Crystal, Symmetry, Case, Functional, Result, experiment
PbS2O7, P-1, -, DFT-HSE06, computed E_gap 6.1 eV, -
alpha-Sn, Fd-3m, at 2 GPa, LDA+SOC, computed E_gap 0.0 eV, Sn (Fd-3m) at ambient pressure: band gap = 0 eV (at an unstated temperature)
TaTeSe, Cm, -, r²SCAN+rVV10, magnetic moment per atom 0.0 μB per atom, -
LuTa3N4, P63/mmc, -, DFT-r2SCAN, magnetic moment per atom 0.0 μB per atom, -
PbO, P4/nmm, "two-dimensional (2D) nanosheet, 1-layer-thick film", rVV10, cleavage energy Ecl 0.4 J/m2, -
L12 Fe3Ga, Pm-3m, -, DFT-r2SCAN, ρ_calc 8.16 g/cc; energy relative to competing phases -30 meV per atom; E_coh 4.33 eV atom⁻¹; total density of states (TDOS) at EF 0.39 per eV per atom, -
TmCo3B2, P6/mmm, -, DFT-r2SCAN, atomic volume 10 A^3/atom, volume = 10.85 Å³/atom (diffraction)
AuAsSe, Cm, -, DFT-r2SCAN, ρ_calc 8.93 g/cc; E_coh 2.96 eV atom⁻¹; total density of states (TDOS) at EF 0.17 per eV per atom, -
NbPt, Pmma, -, DFT-r2SCAN, highest magnetic moment on any atom 0.39 Bohr magnetons; saturation magnetization 0.00 T; abs((N_↑ − N_↓)/(N_↑ + N_↓)) at EF 0.0 %; E(lowest non-FM order) − E(FM) -5 meV per magnetic atom, -
Ag2Mn3F12, P-4m2, -, DFT-PBE, ρ_calc 4.07 g/cc; energy relative to competing phases 49 meV per atom; E_coh 3.84 eV atom⁻¹; total density of states (TDOS) at EF 0.05 per eV per atom, -
FeTiS2, P-3m1, no spin, DFT-PBE, ρ_calc 5.13 g/cc; E_coh 4.95 eV atom⁻¹; total density of states (TDOS) at EF 0.67 per eV per atom, -
Rb4SnO3, P-1, -, DFT-PBE, ρ_calc 3.85 g/cc; energy relative to competing phases -20 meV per atom; E_coh 3.22 eV atom⁻¹, -